crystal; symmetry; system; theory; result; experiment
cadmium monosulfide; P42/mnm, No. 136; (101)-oriented surface, 10.7 Å slab; BEEF-vdW; surface EA 4.53 eV; CdS (P63mc): surface electron affinity 4.8 eV (single crystal, photoemission)
Hf2S2SeTe; P1, No. 1; nitrogen substituting for sulfur (site 2 of 4), 1-in-8 replacement; HSE06+D3(BJ); substitutional energy 1.59 eV; -